fcc Cu: theory against experiment

Debye temperature. Calculations give 313.2 K with SevenNet-l3i5 (machine-learned potential), 325.5 K with PET-MAD-S 1.6 (machine-learned potential), 378.3 K with AM05, 348 K with rev-vdW-DF2, 336.7 K with optB88-vdW, 299 K with BLYP, 340.4 K with revPBE, 343.7 K with PET-OMat-S (machine-learned potential), 352.3 K with MEAM (force field), 374.2 K with DFT (PBEsol), 389.1 K with DFT (LDA), 215 K with GFN1-xTB (tight binding), 340 K with rVV10 and 370.3 K with DFT (r2SCAN). In the lab it is 340 K (approximate), 343 K (compiled low-temperature limit), 342 K (from elastic constants) and 310 K (fcc, 298 K).

Heat capacity at 300 K. Calculations give 24.4 J/(K mol Cu) with r²SCAN, quasi-harmonic to first order, at constant pressure, with the electrons' part, if any, 24.19 J/(K mol Cu) with PET-OMAD-S (machine-learned potential), 24.29 J/(K mol Cu) with DFT (r2SCAN), 24.7 J/(K mol Cu) with first-order quasi-harmonic phonons in HSE06 (with r²SCAN's k-mesh correction), 24.6 J/(K mol Cu) with DFT (PBE), 24.11 J/(K mol Cu) with DFT (LDA) and 24.24 J/(K mol Cu) with DFT (PBEsol). Experiment gives 5.8 cal/(mol K) (heat capacity, 293 K, Cp), 24.5 J/(mol K) (heat capacity, 300 K), 24.8 J/(mol K) (heat capacity, fcc, 273 to 373 K) and 24.4 J/(mol K) (heat capacity, 297 K, commercially pure).

Density. Calculations give 9.35 g/cm³ with r²SCAN+D4, 9.688 g/cm³ with DFT (LDA), 9.34 g/cm³ with r²SCAN+rVV10, 9.303 g/cm³ with DFT (PBEsol), 9.22 g/cm³ with DFT (r2SCAN) and 8.799 g/cm³ with DFT (PBE). In the lab it is 8.9 g/cm³ (fcc, 298 K), 8.92 g/cm³ (cubic, 293 K), 8.95 g/cm³ (fcc, 293 K) and 8960 kg/m³, or 8.96 g/cm³ (at STP).

Longitudinal speed of sound. Calculations give 4.869 km/s with PET-OMAD-S (machine-learned potential), 5.1 km/s with DFT (r2SCAN), 5.125 km/s with DFT (PBEsol), 4.856 km/s with MEAM (force field), 4.711 km/s with revPBE, 5.25 km/s with r²SCAN+D3, 4.926 km/s with PBE+rVV10L, 5.35 km/s with revPBE+D3, 4.908 km/s with rev-vdW-DF2, 5.208 km/s with TPSS, 4.94 km/s with vdW-DF3-opt2, 5.365 km/s with DFT (LDA), 4.847 km/s with DFT (PBE) and 5.333 km/s with vdW-DF-cx. Measurements give 5.01 km/s (approximate) and 4560 m/s, or 4.56 km/s.

Lattice constant a. Calculations give 3.596 Å with r²SCAN0, 3.519 Å with DFT (LDA), 3.579 Å with DFT (r2SCAN), 3.561 Å with r²SCAN+rVV10, 3.583 Å with r²SCANh, 3.629 Å with optB88-vdW, 3.564 Å with AM05, 3.634 Å with DFT (PBE), 3.632 Å with hybrid DFT (HSE06), 3.63 Å with PBE0, 3.656 Å with LAK, 3.608 Å with rev-vdW-DF2, 3.567 Å with DFT (PBEsol) and 3.648 Å with rVV10. In the lab it is 3.608 Å, 3.61 Å (fcc, 298 K) and 3.583 Å (diffraction).

C44. Calculations give 90.1 GPa with HSEsol, 73.5 GPa with revPBE, 92.13 GPa with DFT (PBEsol), 74.89 GPa with rVV10, 72.37 GPa with RPBE, 78.29 GPa with DFT (PBE), 25.39 GPa with GFN1-xTB (tight binding), 91.5 GPa with DFT (r2SCAN), 82.07 GPa with MEAM (force field), 83.07 GPa with optB86b-vdW, 78.57 GPa with MACE-MPA-0 (machine-learned potential), 100.3 GPa with DFT (LDA), 106.6 GPa with revTPSS and 53.5 GPa with BLYP. Experiment gives 75.4 GPa (single crystal, 298 K, adiabatic), 75.5 GPa and 75 GPa (from elastic measurements).

Transverse speed of sound. Calculations give 2.482 km/s with WC, 2.337 km/s with PET-OMat-S (machine-learned potential), 2.516 km/s with DFT (PBEsol), 2.354 km/s with PET-OMAD-S (machine-learned potential), 2.593 km/s with TPSS, 2.59 km/s with PBE+D3, 1.54 km/s with GFN1-xTB (tight binding), 2.317 km/s with EAM (force field), 2.399 km/s with MEAM (force field), 2.497 km/s with DFT (r2SCAN), 2.395 km/s with DFT (PBE), 2.438 km/s with PBE+rVV10L, 2.32 km/s with optB88-vdW and 2.58 km/s with DFT (LDA). Measurements give 2325 m/s, or 2.325 km/s (298 K, annealed) and 2.27 km/s (approximate).

Grüneisen parameter at 300 K. Calculations give 2.04 with first-order quasi-harmonic phonons in HSE06 (with r²SCAN's k-mesh correction), 2.05 with r²SCAN, quasi-harmonic to first order, 2.081 with PET-OMAD-S (machine-learned potential), 2.062 with DFT (PBE), 2.049 with DFT (LDA), 2.027 with DFT (r2SCAN) and 2.033 with DFT (PBEsol). Experiment gives 1.96 (fcc, 298 K, from expansion, compressibility and heat capacity), 1.98 (293 K, lattice part) and 1.99.

Poisson's ratio. Calculations give 0.331 with BEEF-vdW, 0.349 with PET-MAD-S 1.6 (machine-learned potential), 0.341 with DFT (PBEsol), 0.381 with SevenNet-l3i5 (machine-learned potential), 0.334 with PBE+D3(BJ), 0.335 with PBE+SOC, 0.342 with DFT (r2SCAN), 0.337 with WC, 0.343 with rVV10, 0.344 with EAM (force field), 0.347 with DFT (LDA), 0.328 with PBE+D3, 0.333 with revTPSS and 0.338 with PBE+rVV10L. Measurements give 0.346, 0.35 (fcc), 0.34 (fcc, 298 K) and 0.343 (annealed).

Electron-phonon coupling. Calculations give 0.125 with DFT (r2SCAN), 0.13 with linear response in r²SCAN and 0.118 with DFT (PBEsol). Experiment gives 0.13 (tunnelling) and 0.08 (femtosecond pump-probe reflectivity).